In experiments on Lu4CoB13 (P4/mnc), the volume is 10.61 Å³/atom (diffraction). Calculations on Lu₄CoB₁₃ (P4/mnc) with DFT-r2SCAN yield a volume of 9.7 Å³/atom.
With DFT-r2SCAN, we obtain for TiVCo₂As₂ (P4̄m2) a volume of 14.2 Å³/atom.
With DFT-r2SCAN, we obtain for Mn₂Zr₃S₈ (C2/m) a volume of 21.8 Å³/atom.
Calculations on ordered Ta₀.₅Nb₀.₅WCo₄ (P3m1) (uniaxial strain ε = -4.5% along [11̄00]) with PET-OMat-S (machine-learned potential) yield a volume of 12.1 Å³/atom.
Experiment gives unstrained HgSe (F-43m) a volume of 27.98 Å³/atom (diffraction). With BEEF-vdW, we obtain for zinc blende mercuric selenide (F4̄3m) ((110) biaxial strain, ε = +1%) a volume of 32.3 Å³/atom.
Measurements on Sr7Re4O19 (C2/m) find a volume of 13.08 Å³/atom (diffraction). Calculations on Sr7Re4O19 (C2/m) with DFT-r2SCAN yield a volume of 13.1 Å³/atom.
Calculations on Cs₂TaI₆ (Fm3̄m) with DFT-r2SCAN yield a volume of 44.0 Å³/atom.
With PET-OMat-S (machine-learned potential), we obtain for ordered Ge₀.₆₂₅Si₀.₃₇₅ (Cm) a volume of 22.4 Å³/atom.
Experimentally, Ta2O5 (Pmmm) has a volume of 12.73 Å³/atom (diffraction). Calculations on tantala (Ta₂O₅) (P2/m) with DFT-r2SCAN yield a volume of 12.6 Å³/atom.
With DFT-PBEsol, we obtain for BaSrO4 (Cmmm) a volume of 14.9 Å³/atom.
Calculations on Zn₂GaO₃(NO₃) (Ima2) with r²SCAN+rVV10 yield a volume of 11.5 Å³/atom.
Calculations on SrRh2 (Fd-3m) with DFT-r2SCAN yield a volume of 19.0 Å³/atom.
With WC, we obtain for ordered Mg₀.₂₅Zn₀.₇₅S₀.₅Te₀.₅ (Pm) a volume of 24.1 Å³/atom.
Calculations on RuAu₃Zn₆ (P2₁/m) with DFT-r2SCAN yield a volume of 14.9 Å³/atom.
Calculations on MgAl₂SiN₄ (Pc) with DFT-r2SCAN yield a volume of 10.5 Å³/atom.
Calculations on Sc₃In₃SnGe₂Al₃ (P1̄) with DFT-PBEsol yield a volume of 19.5 Å³/atom.
With DFT-PBEsol, we obtain for TiPdAu (Cmmm) (m/n superlattice, m = 1, n = 1) a volume of 15.7 Å³/atom.
With rev-vdW-DF2, we obtain for In2ZrSe3 (P21/m) (-2.4% biaxial strain in the (010) plane) a volume of 26.1 Å³/atom.
With DFT-r2SCAN, we obtain for YbRh₂Ge₂ (I4/mmm) a volume of 17.5 Å³/atom.
With DFT-r2SCAN, we obtain for ordered In₀.₅Ga₂.₅BSb₄ (R3m) a volume of 26.9 Å³/atom.
Calculations on Ag₂MgSbSe₄ (I4̄) with r²SCAN+rVV10 yield a volume of 27.7 Å³/atom.
Calculations on Fe₃Ni₂ (I4/mmm) with PET-OMat-S (machine-learned potential) yield a volume of 11.3 Å³/atom.
Calculations on ZrAl₂Ge (I4/mmm) with DFT-r2SCAN yield a volume of 17.3 Å³/atom.
Calculations on NbV₂ (I4₁/amd) with DFT-r2SCAN yield a volume of 15.1 Å³/atom.